First-principles data

Q: What does r2SCAN+rVV10 give for phosphorene monolayer supported on Cu(100)?
A: The unrelaxed work of separation is 1.57 J/m², the spacing is 2.13 Å, the work function of the contact is 4.66 eV and the change of vacuum level on adding the sheet is -0.0892 eV.

Task: estimate the r2SCAN+rVV10 result for D0a TaNi3(001) on a rhombohedral Ga2O3(0001) substrate.
Answer: shortest distance across 2.08 Å and interface dipole 0.10 eV

Q: What does r2SCAN+rVV10 shifted to the HSE06 gap give for orthorhombic BaCaZnSe3 in Cmcm?
A: The onset of direct absorption at 1 per μm is 3.09 eV, the calculated onset above band gap is 0.40 eV, the onset of direct absorption at 10 per μm is 4.09 eV, the direct absorption at 589 nm is 0.00 per μm and the efficiency of an ideal solar cell 0.5 μm thick by direct absorption is 3.5 %.

Q: What does PET-OMAD-S (machine-learned potential) give for monoclinic CuGe2Sb3 in Cc (1 GPa)?
A: The volume is 26.8 Å³/atom.

Task: estimate the r2SCAN meta-GGA result for tetragonal Ni5SnGe in P4/mmm.
Answer: unscreened plasma energy of free electrons 2.88 eV, least unscreened plasma energy over polarisations 2.77 eV, lowest plasmon 15.96 eV, plasmonic quality −ε1/ε2 at 633 nm 0.44, sunlight absorbed by an opaque piece 36 % and daylight through a 10 nm film 28 %

Q: What does r2SCAN meta-GGA give for Sr2Au4Zn2Ga in I4/mmm?
A: The states at Fermi level with spin-orbit coupling is 0.37 per eV per atom.

Q: What does HSE06 hybrid DFT give for hexagonal RbGe3NbO9 in P-6c2?
A: The calculated least direct gap is 5.21 eV and the calculated band gap with spin-orbit coupling is 5.13 eV.

Q: What does PET-OMat-S (machine-learned potential) give for B20 NiSi in P2_13?
A: The volume is 11.4 Å³/atom.
Measurements on NiSi (Pnma) find a volume of 12.15 Å³/atom (diffraction).

Task: estimate the r2SCAN meta-GGA result for tetragonal Li2Pd5Sn in I4/mmm.
Answer: states at the Fermi level per eV per atom of its element (Pd 4d) 0.30, states at the Fermi level per eV per atom of its element (Sn 5s) 0.060 and states at the Fermi level per eV per atom of its element (Sn 5p) 0.35

Task: estimate the r2SCAN meta-GGA result for 4H-SiC in P63mc.
Answer: electronic permittivity 6.62, ionic permittivity 3.34, refractive index 2.57, birefringence 0.050, reflectance below the gap 0.194 and electronic polarisability 3.22 Å³ per formula unit
As measured, it has an electronic permittivity of 6.78 (4H, along c) and a refractive index of 2.6 (4H). As measured, SiC (4-layer polytype, P63mc) has a size of the birefringence of 0.0543 (doped, at 584 nm, interference fringes in a prism).

Q: What does r2SCAN meta-GGA give for Rb3YbV2O8 in P-3m1?
A: The magnetisation is 0.048 T.

Task: estimate the r2SCAN meta-GGA result for Mn2Zn6Ga in Fmmm.
Answer: volume 14.1 Å³/atom

Task: estimate the r2SCAN+U result for monoclinic V2Mo3O14 in Pc.
Answer: energy of formation -2.02 eV/atom

Task: estimate the r2SCAN with hybrid band edges result for a-DyInO3/Si (remark: a learned potential made the glass; this method failed its lab check; 4f levels left out).
Answer: electron barrier -0.153 eV and hole barrier 2.871 eV

Q: What does LAK give for orthorhombic Sr2MgSe3 in Immm?
A: The calculated band gap is 3.01 eV.

Task: estimate the r2SCAN+U result for Sr10CuFe4O20 in I4/m.
Answer: states at the Fermi level per eV per atom of its element (Sr 4d) 0.005, states at the Fermi level per eV per atom of its element (Cu 3d) 0.18, states at the Fermi level per eV per atom of its element (Fe 3d) 0.11 and states at the Fermi level per eV per atom of its element (O 2p) 0.073

Task: estimate the HSEsol result for orthorhombic W2MnCr3 in Amm2.
Answer: calculated band gap 0.00 eV

Task: estimate the r2SCAN + SOC result for LiYbSb in Pnma (remark: The undoped crystal's own electrons and holes change the coefficient by 10 μV/K or more up to 10²¹ per cm³ at 300 K, up to 10²¹ at 600 K and up to 10²¹ at 900 K, and the second set's often at heavier doping and lower temperature too. Those values, of which some even have their sign reversed, hang on the overlap, and on giving electrons and holes the same relaxation time. r2SCAN can close a real gap; The holes are so heavy that they may hop rather than move in bands, which the calculation assumes).
Answer: undoped conductivity over relaxation time (300 K) 33 ×10¹⁸ per Ω m s, undoped conductivity over relaxation time (600 K) 65 ×10¹⁸ per Ω m s and undoped conductivity over relaxation time (900 K) 91 ×10¹⁸ per Ω m s

Q: What does r2SCAN meta-GGA give for orthorhombic Ag2In in Cmcm?
A: The absorption of a small sphere in water (400 to 700 nm) is 13 μm²/μm³ and the absorption of a small sphere in water (700 to 1350 nm) is 3.3 μm²/μm³.

Task: estimate the r2SCAN meta-GGA result for monoclinic AgPb(SeO3)2 in C2/c.
Answer: nearest neighbours (Se–O) 1.68 Å, nearest neighbours (Ag–O) 2.14 Å and nearest neighbours (Pb–O) 2.58 Å

Task: estimate the r2SCAN+rVV10 result for BaZrAs in P4/nmm.
Answer: quadrupole coupling size (Zr) 8.04 MHz, highest NQR line (Zr) 2.41 MHz, field gradient Vzz (As) 2.75 ×10²¹ V/m², field gradient's asymmetry (As) 0.10 and highest NQR line (As) 10.3 MHz

Task: estimate the r2SCAN meta-GGA result for hexagonal WAl5 in P6_322.
Answer: electrons per atom (filled shells, W 5d) 5.5, band centre from the Fermi level (filled shells, W 5d) -2.37 eV, electrons per atom (filled shells, Al 3p) 2.1 and band centre from the Fermi level (filled shells, Al 3p) -4.55 eV

Task: estimate the r2SCAN with HSE06 band edges result for N_O in fergusonite LuNbO4 in C2/c (Wyckoff position 8f (0.25, 0.03, 0.79), at the chemical potential limit most favorable to the defect).
Answer: formation energy with Fermi level at valence band top (charge +3) -2.08 eV, formation energy with Fermi level at valence band top (charge +2) -0.92 eV, formation energy with Fermi level at valence band top (charge 0) 2.73 eV and formation energy with Fermi level at valence band top (charge -1) 4.53 eV

Task: estimate the r2SCAN meta-GGA result for rhombohedral Na4MnSn3S8 in R-3m.
Answer: mean Bader basin volume (Na) 9.3 Å³, mean Bader basin volume (Mn) 11.7 Å³, mean Bader basin volume (Sn) 16.5 Å³ and mean Bader basin volume (S) 29.8 Å³

Q: What does r2SCAN meta-GGA give for monoclinic BaMo2H8 in Cm?
A: The field gradient Vzz (Ba) is 3.48 ×10²¹ V/m², the field gradient's asymmetry (Ba) is 0.80, the quadrupole coupling size (Ba) is 19.9 MHz, the highest NQR line (Ba) is 10.9 MHz, the field gradient Vzz (Mo) is 11.2 ×10²¹ V/m² and the field gradient's asymmetry (Mo) is 0.79.

Q: What does r2SCAN+rVV10 with HSE06 band edges give for Ni_Bi in monoclinic Rb3Ac2BiS6 in C2/m?
A: The transition level above valence band (+3/+2) is 0.26 eV, the transition level below conduction band (+3/+2) is 3.50 eV, the transition level above valence band (-1/-2) is 2.24 eV, the transition level below conduction band (-1/-2) is 1.52 eV, the transition level above valence band (-2/-3) is 3.48 eV and the transition level below conduction band (-2/-3) is 0.28 eV.

Task: estimate the r2SCAN meta-GGA result for BaAg3Au2 in P6/mmm.
Answer: permittivity at 633 nm (ε1) -7.8 and permittivity at 633 nm (ε2) 9.7

Q: What does HSE06 + SOC give for conduction electrons in monoclinic BiInS2 in C2/m?
A: The Seebeck coefficient at 900 K (doping 1e+18 per cm³) is 23 μV/K, the Seebeck coefficient at 900 K (doping 1e+19 per cm³) is 21 μV/K, the Seebeck coefficient at 900 K (doping 1e+20 per cm³) is 4 μV/K and the Seebeck coefficient at 900 K (doping 1e+21 per cm³) is -74 μV/K.

Q: What does r2SCAN+U give for Ni2F5 in C2/m?
A: The nearest neighbours (Ni–F) is 1.79 Å.

Q: What does r2SCAN+rVV10 give for Fm-3m LaBi(100) on Fm-3m LuN(100)?
A: The shortest distance across is 2.75 Å and the interface dipole is 0.949 eV.

Q: What does r2SCAN meta-GGA give for rhombohedral Ca4Pd3 in R-3m?
A: The states at the Fermi level per eV per atom of its element (Ca 3d) is 0.38 and the states at the Fermi level per eV per atom of its element (Pd 4d) is 0.087.

Task: estimate the HSE06 hybrid DFT result for Nb on Hf's site in monoclinic HfO2 in P21/c.
Answer: emission width at 300 K (hole capture at charge 0) 0.67 eV